{"formula": "Ce3CdAlS7", "sg": "P6_3, #173", "xc": "r2SCAN meta-GGA", "electron effective mass for density of states calculations [m0]": 11, "conduction band effective density of states N_c at 300 K [cm⁻³]": 9.6e+20, "gap to the next-higher conduction band in the same spin channel [eV]": 0.00, "absolute energy difference between the majority- and minority-spin conduction band edges [eV]": 0.60, "hole density-of-states effective mass [m0]": 20, "VB effective density of states at 300 K [cm⁻³]": 2.3e+21}
{"formula": "CaWO4", "sg": "P2/c, #13", "case": "(100) biaxial strain, ε = +1.6%", "lab value": "unstrained CaWO4 (I41/a): highest zone-centre phonon = 911 cm⁻¹ (room-temperature Raman scattering)", "xc": "r2SCAN meta-GGA", "remark": "without LO-TO splitting", "ω_max(Γ) [cm^-1]": 908}
{"formula": "MgGeN2", "sg": "I-42d, #122", "case": "-3.6% biaxial strain in (110), no Poisson relaxation", "xc": "r2SCAN meta-GGA", "strain energy per atom [meV per atom]": 39.83, "average in-plane stress (tensile positive) [GPa]": -15.72}
{"formula": "TaTi3", "sg": "I4/mmm, #139", "xc": "DFT-LDA", "electronic DOS in a window of about ±0.2 eV centered on the Fermi energy [states/eV per atom]": 1.571, "Fermi-surface average of v_F [10⁵ m/s]": 2.615}
{"formula": "B6C", "sg": "R-3m", "xc": "r2SCAN meta-GGA", "bulk elastic modulus [GPa]": 221}
{"formula": "PdAuF6", "sg": "P-1, #2", "xc": "r2SCAN meta-GGA", "second-order elastic constant C44 [GPa]": 21.4, "second-order elastic constant C55 [GPa]": 24.9, "second-order elastic constant C66 [GPa]": 19.2, "second-order elastic constant C14 [GPa]": -9.8, "second-order elastic constant C15 [GPa]": 8.5, "second-order elastic constant C16 [GPa]": -3.3}
{"formula": "Ba3InGa2O8", "sg": "C2/m", "xc": "r2SCAN meta-GGA", "Bader partial charge averaged over Ba sites [e]": 1.59, "Bader partial charge averaged over In sites [e]": 2.00, "Bader partial charge averaged over Ga sites [e]": 1.87, "Bader partial charge averaged over O sites [e]": -1.31}
{"formula": "TiFe2Rh", "sg": "F-43m", "xc": "r2SCAN meta-GGA", "imaginary part of the interband dielectric function at 0.5 eV": 51, "imaginary part of the interband dielectric function at 0.75 eV": 43, "imaginary part of the interband dielectric function at 1 eV": 64, "imaginary part of the interband dielectric function at 1.25 eV": 44, "imaginary part of the interband dielectric function at 1.5 eV": 32, "imaginary part of the interband dielectric function at 2 eV": 28}
{"formula": "Li6BaCa3P2N8", "sg": "P2_1/c, #14", "xc": "r2SCAN+U ΔSCF, scaled to measurement", "estimated energy of the first Ce³⁺ 4f–5d absorption band [eV]": 1.48}
{"formula": "LuPd(110) [Pm-3m]/Si3Ge(112) [P-4m2] [diamond structure (110)] contact", "xc": "r2SCAN+rVV10 with HSE06 band edges", "remark": "this method failed a lab check: a barrier's change between two metals on one substrate", "Schottky barrier to the conduction band [eV]": 0.443, "Schottky barrier to the valence band [eV]": 0.382}
{"formula": "Y4GaPS2", "sg": "P2/m, #10", "xc": "r2SCAN meta-GGA", "calculated energy gap [eV]": 0.00}
{"formula": "Ca2SiS4", "sg": "Ama2, #40", "xc": "r2SCAN meta-GGA", "electron effective mass along [010] [m0]": 0.82, "m_e* along c [m0]": 1.0, "electron effective mass m_e* along the a direction [m0]": 1.5}
{"formula": "Ba3Co(CN)3", "sg": "P6_3/m, #176", "xc": "r2SCAN meta-GGA", "energy above the convex hull [meV per atom]": 0.0, "cohesive energy [eV per atom]": 5.54, "theoretical density [g/cm³]": 4.43}
{"formula": "Y5Hf3N8", "sg": "R-3m", "xc": "r2SCAN meta-GGA", "shear modulus [GPa]": 155, "modulus of elasticity [GPa]": 374}
{"formula": "V13Rh3", "sg": "Amm2, #38", "xc": "r2SCAN meta-GGA", "remark": "metallic, and in good metals electrons carry most of the heat", "B/G": 2.69, "speed of longitudinal sound waves [km/s]": 6.57, "shear wave velocity [km/s]": 3.27, "mean sound velocity v_m [km/s]": 3.67, "Debye characteristic temperature [K]": 463, "theoretical minimum κ_L [W/(m K)]": 1.3}
{"formula": "Ag6TeO6", "sg": "R-3, #148", "xc": "MS2", "calculated energy gap [eV]": 0.22}
{"formula": "KAgTcBr6", "sg": "P-31c, #163", "xc": "r2SCAN+rVV10", "Tc–Br nearest-neighbor distance [Å]": 2.52, "Ag–Br nearest-neighbor distance [Å]": 2.85, "K–Br nearest-neighbor distance [Å]": 3.20}
{"formula": "Ag3BrF5", "sg": "C2/m", "xc": "HSE06 hybrid DFT", "magnitude of the largest Ag magnetic moment within atomic spheres [Bohr magnetons]": 0.56, "magnitude of the largest F magnetic moment within atomic spheres [Bohr magnetons]": 0.14}
{"formula": "In10SnS14", "sg": "Pm, #6", "xc": "r2SCAN meta-GGA", "electron effective mass for density of states calculations [m0]": 0.72, "conduction band effective density of states N_c at 300 K [cm⁻³]": 1.5e+19, "energy separation to the next conduction band [eV]": 0.04, "effective mass (holes) [m0]": 2.3, "hole density-of-states effective mass [m0]": 2.6, "VB effective density of states at 300 K [cm⁻³]": 1.1e+20}
{"formula": "ZrTiCuGa", "sg": "F-43m, #216", "xc": "r2SCAN meta-GGA", "Bader partial charge averaged over Zr sites [e]": 1.24, "Bader partial charge averaged over Ti sites [e]": 1.09, "Bader partial charge averaged over Cu sites [e]": -1.00, "Bader partial charge averaged over Ga sites [e]": -1.33}
{"formula": "Cr2C", "sg": "R-3m", "case": "(11-20) surface, 4.1 Å film", "xc": "HSE06 hybrid DFT", "calculated energy gap [eV]": 0.00}
{"formula": "ZrSeS/MoTeS vdW heterojunction", "xc": "r2SCAN+rVV10", "areal binding energy [meV Å⁻²]": 15.47, "interlayer separation [Å]": 3.299, "interface dipole [eV]": 0.001}
{"formula": "ZnMnGa4Se8", "sg": "C2, #5", "xc": "r2SCAN+rVV10", "average Bader volume per Zn atom [Å3]": 14.8, "average Bader volume per Mn atom [Å3]": 15.1, "average Bader volume per Ga atom [Å3]": 14.5, "average Bader volume per Se atom [Å3]": 31.3}
{"formula": "Mg3Rh2In", "sg": "Cmmm, #65", "xc": "r2SCAN meta-GGA", "volume-normalized absorption cross section of a small nanosphere in water (400–700 nm) [μm²/μm³]": 22, "volume-normalized absorption cross section of a small nanosphere in water (700–1350 nm) [μm²/μm³]": 6.3}
{"formula": "CsRb2YCl6", "sg": "P2_1/c, #14", "xc": "r2SCAN+rVV10", "Rb quadrupolar coupling magnitude [MHz]": 9.97, "max. NQR freq. (Rb) [MHz]": 5.19, "electric field gradient V_zz at Y [×10²¹ V/m²]": 1.53, "Y-site field-gradient asymmetry parameter": 0.52}
{"formula": "CrPSeS3", "sg": "C2/m, #12", "xc": "r2SCAN+rVV10 shifted to the HSE06 gap", "refractive index extrapolated to infinite wavelength": 2.62, "electronic dielectric constant": 6.88, "refractive index n (λ = 589 nm)": 2.87, "static electronic birefringence": 0.419, "birefringence value (Δn) at λ = 589 nm": 0.574, "absorption threshold for vertical transitions at α = 1 μm⁻¹ [eV]": 2.47}
{"formula": "WOCl4", "sg": "I4, #79", "case": "for T = 300 K", "xc": "r2SCAN+rVV10", "median speed of heat-carrying phonons along the lowest-κ direction [km/s]": 1.1, "median phonon scattering time for heat-carrying modes in the direction of poorest heat conduction [ps]": 8.1}
{"formula": "bcc Mo", "case": "uniaxial strain ∥ [001]: -1.2%", "lab value": "unstrained Mo (bcc, Im-3m): density = 10.2 g/cm³ (298 K)", "xc": "r2SCAN meta-GGA", "theoretical density [g/cm³]": 10.23, "mean NN distance [Å]": 2.725, "d_min(Mo–first shell) [Å]": 2.725, "longest Mo bond length in the first coordination shell [Å]": 2.725, "average Poisson strain [%]": 0.293}
{"formula": "MgZn2S2Se", "sg": "P3m1", "xc": "DFT (PBEsol)", "softest optical mode frequency at q = 0 (negative if unstable) [cm^-1]": 53.00, "mean electronic dielectric constant ε_∞": 5.789, "directionally averaged long-wavelength refractive index": 2.406}
{"formula": "Cs2AgPtO4", "sg": "Amm2, #38", "xc": "r2SCAN meta-GGA", "electron effective mass for density of states calculations [m0]": 8.7, "conduction band effective density of states N_c at 300 K [cm⁻³]": 6.4e+20, "gap to the next-higher conduction band in the same spin channel [eV]": 0.27, "effective mass (holes) [m0]": 13, "hole density-of-states effective mass [m0]": 7.1, "VB effective density of states at 300 K [cm⁻³]": 4.8e+20}
{"formula": "D022 TaGa3", "xc": "r2SCAN meta-GGA", "shear modulus [GPa]": 94, "modulus of elasticity [GPa]": 231}
{"formula": "Pd2SeS3", "sg": "P2_1, #4", "xc": "r2SCAN meta-GGA", "magnetization M [μ_B/atom]": 0.00}